First-principles data

Formula	Symmetry	Case	Method	Remark	Result	lab value
ScMgZrZn	F-43m	-	r2SCAN	-	free-carrier plasma frequency 2.47 eV; Fermi-surface rms average of vF 2.89 ×10⁵ m/s; resistivity–mean free path product (ρλ) 25.1 ×10⁻¹⁶ Ω m²	-
BaAuSeF	#67	-	r2SCAN shifted to the HSE06 gap	-	index of refraction for a-polarized light (589 nm) 2.47; refractive index along the b axis at 589 nm 2.75; refractive index at 589 nm for light polarized along c 2.49	-
RbPuMo2O8	#164	-	r2SCAN+U	-	nearest-neighbour Mo–O distance 1.72 Å; nearest-neighbour Pu–O distance 2.34 Å; nearest-neighbour Rb–O distance 3.02 Å	-
Li2MgSi	#215	-	r2SCAN	-	Li RMS displacement per axis at 298 K 0.153 Å; Mg RMS displacement per axis at 298 K 0.103 Å; Si RMS displacement per axis at 298 K 0.095 Å	-
C12H10N4O2	#14	-	r2SCAN+rVV10	-	nearest-neighbour H–N distance 1.03 Å; nearest-neighbour C–H distance 1.08 Å; nearest-neighbour C–O distance 1.23 Å; nearest-neighbour C–N distance 1.33 Å	-
Cs2TeBr4I2	#139	-	LAK	-	calculated band gap 1.62 eV	Cs2TeBr4I2 (alloy, Fm-3m): band gap 1.73 eV (300 K, UV-vis absorption)
SrCuGe2Si	#107	-	SevenNet-0 (machine-learned potential)	-	VRH shear modulus G 16.21 GPa; modulus of elasticity (Hill average) 44.94 GPa; elastic modulus C11 77.63 GPa; elastic modulus C12 62.42 GPa; elastic modulus C13 54.36 GPa; elastic modulus C33 94.95 GPa	-
ordered Ca2Mg0.5Zn0.5O3	#12	-	BEEF-vdW	-	effective mass of electrons 0.43 m₀	-
Cs2Hg3Sn2S8	#2	-	r2SCAN+rVV10 shifted to the HSE06 gap	-	calculated onset–gap separation (E_onset − E_gap) 0.23 eV; absorption threshold for vertical transitions at α = 10 μm⁻¹ 3.44 eV; α_direct at λ = 589 nm 0.00 per μm; ideal PCE at 0.5 μm absorber thickness (direct transitions only) 5.7 %	-
Mn6NiPdN2	P4/mmm	-	r2SCAN	-	magnetic moment at the Ni site -0.36 μB; magnetic moment at the Pd site 0.15 μB	-
Ga2GeSe4	Cccm	-	r2SCAN shifted to the HSE06 gap	-	refractive index in the long-wavelength limit 3.19; electronic contribution to the dielectric constant 10.2; refractive index at 589 nm 3.86; long-wavelength birefringence 0.080; optical birefringence at 589 nm 0.450; absorption threshold for vertical transitions at α = 1 μm⁻¹ 2.27 eV	-
Sr2MgCu2 (001) surface	#71	-	r2SCAN+rVV10	-	electron work function 2.41 eV	-
CdSb2S4	#12	-	r2SCAN+rVV10	-	effective mass of electrons 0.43 m₀	-
TaTe4	#130	calculated at 600 K	r2SCAN+rVV10	metallic, and in good metals electrons carry most of the heat; the lattice part leaves out scattering by electrons, so may be too high	κL,a 1.3 W/mK; κL along b 1.3 W/mK; lattice thermal conductivity along the c axis 3.0 W/mK	-
Ca2PtO4	#65	holes	HSE06 + SOC	-	Seebeck coefficient at room temperature and a carrier concentration of 1e+18 cm⁻³ 625 uV/K; Seebeck coefficient at room temperature and a carrier concentration of 1e+19 cm⁻³ 428 uV/K; Seebeck coefficient at room temperature and a carrier concentration of 1e+20 cm⁻³ 237 uV/K; Seebeck coefficient at room temperature and a carrier concentration of 1e+21 cm⁻³ 83 uV/K	-
TlSbF4	C2	on the lattice of TlAsF4	PBEsol	without LO-TO splitting	ω_max(Γ) 479 cm-1	-
ordered Ga0.2Al0.8N	#82	-	PET-MAD-S 1.6 (machine-learned potential)	-	formation energy from the elements -1.45 eV/atom	-
SrAg5(10-10) grown on BaSb2O6(11-20)	-	-	r2SCAN+rVV10	-	shortest film–substrate distance 2.32 Å; interface dipole -2.07 eV	-
Ti2AsN	R3m	-	r2SCAN	-	shear modulus G 128 GPa; Young's modulus of elasticity 314 GPa; transverse contraction ratio 0.23; crystal density 5.98 g/cm3; B 191 GPa; universal anisotropic index 0.09	-
Sr2SiSe4	#40	-	r2SCAN and r2SCAN+rVV10	-	maximum polar-mode LO frequency ωLO 435 cm-1	-
MgFeNpO6	P-31c	-	r2SCAN+U	-	Vzz at the Mg nucleus 0.46 ×10²¹ V/m²; Mg-site field-gradient asymmetry parameter 0.01; unsigned quadrupole coupling constant (QCC) of Mg 2.22 MHz; highest Mg NQR frequency 0.665 MHz; Vzz at the Fe nucleus 0.27 ×10²¹ V/m²; Fe-site field-gradient asymmetry parameter 0.04	-
C8H6N2O4	#20	-	r2SCAN+rVV10	-	energy above the convex hull 365 meV per atom; cohesive energy per atom 5.09 eV/atom; crystal density 1.73 g/cm3	-
Sr2AgGaN	P21/m	-	r2SCAN	-	N 2p electron count per atom (filled states) 4.6; band center ε_2p − EF of occupied N states -2.70 eV	-
SrCu5Zn7	Imm2	-	r2SCAN	-	shear modulus G 18.5 GPa; Young's modulus of elasticity 52.1 GPa; transverse contraction ratio 0.41; crystal density 7.50 g/cm3; B 92.6 GPa; universal anisotropic index 13	-
Co3TeO6	R3	-	HSE06	-	electronic contribution to the dielectric constant 4.29; real part of the refractive index 2.07; birefringence magnitude 0.052; below-gap reflectance 0.122; electronic polarizability αe 13.5 Å³ per formula unit	-
P63/mmc Ti(0001) on I4/mmm SrO2(001)	-	-	r2SCAN+rVV10	this method failed a lab check: work of separation	work of interfacial separation 8.55 J m-2	-
defect chalcopyrite CdGa2Se4	-	n-type carriers	r2SCAN + SOC	-	Seebeck coefficient at room temperature and a carrier concentration of 1e+18 cm⁻³ -271 uV/K; Seebeck coefficient at room temperature and a carrier concentration of 1e+19 cm⁻³ -105 uV/K; Seebeck coefficient at room temperature and a carrier concentration of 1e+20 cm⁻³ -28 uV/K	-
stannite Cu2CdGeSe4	-	point defect Sb_Ge	r2SCAN with HSE06 band edges	-	unpaired electron number in the q = +1 state 0.00; unpaired electron number in the q = 0 state 1	-
K2PbTeO6	R3	-	r2SCAN	-	ab-plane effective electron mass 0.42 m₀; electron effective mass along c 0.96 m₀	-
I41md NbAs(001) on Pm-3m YB6(111)	-	-	r2SCAN+rVV10	-	shortest film–substrate distance 2.20 Å	-
tetragonal SiS2	I-42d	(110) surface	r2SCAN+rVV10	-	surface ionization potential (IP) 7.00 eV	-
C7H6CuIN4	#2	-	r2SCAN+rVV10 shifted to the HSE06 gap	-	calculated onset–gap separation (E_onset − E_gap) 0.05 eV; absorption threshold for vertical transitions at α = 10 μm⁻¹ 3.04 eV; α_direct at λ = 589 nm 0.00 per μm; ideal PCE at 0.5 μm absorber thickness (direct transitions only) 11.6 %	-